Simulation summary

Calculations on Sr6Sb3O2 (I4/mmm, No. 139) with r2SCAN+rVV10 yield a magnetic moment of 0.0 μB per atom.
With r2SCAN meta-GGA, we obtain for TiCu4Al (Cmmm) a free-carrier plasma frequency of 3.66 eV, a Fermi velocity v_F (rms) of 4.58 ×10⁵ m/s, a λ × ρ_0 of 18.3 ×10⁻¹⁶ Ω m², a lowest plasma frequency ω_p of 2.99 eV, a largest principal plasma frequency of 3.99 eV and a ρλ product along the best axis of 15.6 ×10⁻¹⁶ Ω m².
Calculations on Ca3La4O9 (R3) with r2SCAN meta-GGA yield a volume per atom of 17 Å3/atom.
Calculations on holes in La5GaTe8 (I-4, No. 82) with r2SCAN+SOC (remark: The undoped crystal's own electrons and holes change the coefficient by 10 μV/K or more up to 10¹⁸ per cm³ at 900 K, and the second set's often at heavier doping and lower temperature too. Those values hang on the gap, and on giving electrons and holes the same relaxation time. r2SCAN usually makes a gap too narrow. HSE06 gives these bands a gap of 1.38 eV) yield a S at carrier concentration 1e+18 cm⁻³ and T = 600 K of 646 μV K⁻¹, a S at carrier concentration 1e+19 cm⁻³ and T = 600 K of 448 μV K⁻¹, a S at carrier concentration 1e+20 cm⁻³ and T = 600 K of 252 μV K⁻¹ and a S at carrier concentration 1e+21 cm⁻³ and T = 600 K of 70 μV K⁻¹.
With r2SCAN meta-GGA, we obtain for NaScHfO4 (Pmc21) a magnetic moment of 0.0 μB per atom.
With r2SCAN meta-GGA, we obtain for cesium dinitramide (Pca21, No. 29) a hole effective mass along c of 14 mₑ.
With r2SCAN with HSE06 band edges, we obtain for a vacancy on the nitrogen sublattice in ordered Ga0.25Al0.75N (Cm, No. 8) (site 2a at 0.44 0 0.76) a (3+/2+) level relative to the valence band maximum of 0.64 eV, a (3+/2+) level's depth below the conduction band minimum of 4.25 eV, a (2+/1+) level relative to the valence band maximum of 0.72 eV, a (2+/1+) level's depth below the conduction band minimum of 4.17 eV, a (1+/0) level relative to the valence band maximum of 3.86 eV and a donor ionization energy (1+/0) of 1.03 eV.
Calculations on CrMn2Co (Fm-3m) with r2SCAN meta-GGA (remark: doubtful: the run may have ended in a false, metastable or unconverged electronic or spin state) yield a heat of formation of 0.4 eV/atom.
Calculations on Sr3GdCoO6 (R-3c, No. 167) with r2SCAN+U yield a N_v at 300 K of 5.3e+19 cm^-3, an energy offset ΔE to the next same-spin valence band of 0.18 eV and a depth of the opposite-spin valence-band top below the VBM of 0.05 eV.
Calculations on the (11-1) surface of Ba5Nb2O9(O2) (C2/c, No. 15) (terminated by O over Ba3O4) with r2SCAN meta-GGA yield a vacuum work function of 3.8 eV.
With DD-RSH-CAM, we obtain for nitrogen at the oxygen position in 1:2 ordered perovskite barium magnesium niobate (site 3e at 0.5 0 0) a (3+/2+) level relative to the valence band maximum of 0.82 eV, a (3+/2+) level's depth below the conduction band minimum of 4.56 eV, an acceptor ionization energy (0/1-) of 2.61 eV and a (0/1-) level's depth below the conduction band minimum of 2.77 eV.
With r2SCAN meta-GGA, we obtain for Mg3NiPd12 (P4/mmm) a DOS at E_F of 0.99 per eV per atom.
Calculations on Ca2MgRh2In3 (Cm, No. 8) with r2SCAN meta-GGA yield a hyperbolic window width of 0.00 eV and an average interband contribution to Im(ε) in the 800–2500 nm range of 36.
With HSE06 hybrid DFT, we obtain for YHF2 (P21/m) a heat of formation of -3.1 eV/atom.
With DFT (PBEsol), we obtain for BaSr2CaSe4 (Cmmm, No. 65) (-1.5% biaxial strain in the (010) plane) a frequency of the lowest Γ-point optical mode (negative values denote imaginary frequencies) of 62.48 cm⁻¹, an average high-frequency dielectric constant of 5.669 and a directionally averaged long-wavelength refractive index of 2.381.
Calculations on the (110) surface of NH4Ga(NH3)F4 (C2/m) (ending in H over H and NH2, from the bulk band edges) with HSE06 hybrid DFT yield a surface ionization potential of 8.1 eV.
With r2SCAN meta-GGA, we obtain for thorium digermanide (Cmmm, No. 65) a density of states at the Fermi level with spin-orbit coupling of 0.31 per eV per atom.
With r2SCAN meta-GGA, we obtain for pyrochlore Lu2V2O7 (Fd-3m, No. 227) a magnetic moment of 0.2 μB per atom. In experiments on it, the saturation moment per atom is 0.169 μB (pyrochlore, 4.2 K).
With r2SCAN meta-GGA, we obtain for rocksalt nickel oxide a maximum on-site magnetic moment of 1.57 μB, a saturation magnetisation μ_0M_s of 0.00 T and an energy of the lowest non-ferromagnetic order relative to the ferromagnetic state of -168 meV per magnetic atom. Experimentally, it has an ordered moment of 2 μB (rock salt, for Ni).
With r2SCAN with HSE06 band edges, we obtain for F vacancy in Rb2Bi2(SeO3)3F2 (Cm) (in the growth that favours it most) (remark: further charges may be stable) a defect formation energy with E_F halfway between the VBM and CBM of 0.92 eV.
With r2SCAN+rVV10, we obtain for C16H12O3 (P21, No. 4) a volume per atom of 9 Å3/atom.
Calculations on InGa3P2As2 (Cm, No. 8) with DFT (PBEsol) yield a frequency of the lowest Γ-point optical mode (negative values denote imaginary frequencies) of 57.07 cm⁻¹.
Calculations on ZnS(001) with a PdIn overlayer with r2SCAN meta-GGA yield a specific interfacial energy of 0.82 J m-2.
With r2SCAN+rVV10, we obtain for Y6Sn2SbSe3 (C2/m, No. 12) a calculated E_g^SOC of 0.00 eV.
Calculations on Ta2Ge (I4/mmm, No. 139) (on the lattice of Ta2Sn) with r2SCAN+SOC yield a DOS near E_F (about ±0.2 eV) of 0.412 states/eV per atom and a mean Fermi speed of 5.319 10⁵ m/s.
Calculations on Na2Ca3Al2F14 (I213) with r2SCAN meta-GGA yield a Na root mean square displacement (1D RMSD) at 0 K of 0.076 Å, a Ca root mean square displacement (1D RMSD) at 0 K of 0.047 Å, an Al root mean square displacement (1D RMSD) at 0 K of 0.045 Å and a F root mean square displacement (1D RMSD) at 0 K of 0.063 Å.
With HISS, we obtain for Mg2Sn2P3As (C2, No. 5) a frequency of the lowest Γ-point optical mode (negative values denote imaginary frequencies) of 89.85 cm⁻¹.
With HSE06 hybrid DFT, we obtain for L12 TiPd3 (Pm-3m, No. 221) (-1.5% uniaxial strain along [111]) a volume per atom of 15 Å3/atom. In experiments on unstrained TiPd3 (Pm-3m), the volume is 13.94 Å³/atom (diffraction).
Calculations on Nb3MoRu (Cmcm, No. 63) with r2SCAN+rVV10 yield a D_calc of 9.60 g cm⁻³, an E_hull (compound itself excluded from the hull) of -11 meV/atom, a cohesion energy of 6.85 eV/atom and a density of states at the Fermi level of 0.42 per eV per atom.
Calculations on Ag3Au2Bi2 (C2/m, No. 12) with r2SCAN meta-GGA yield a DOS at E_F of 0.32 per eV per atom.
With r2SCAN meta-GGA, we obtain for Sr4Au2Zn (R-3m, No. 166) a density of states at the Fermi level with spin-orbit coupling of 0.83 per eV per atom.
With DD-PBE0, we obtain for C26H20N2O4Se4 (C2/c, No. 15) a calculated electronic band gap of 2.2 eV.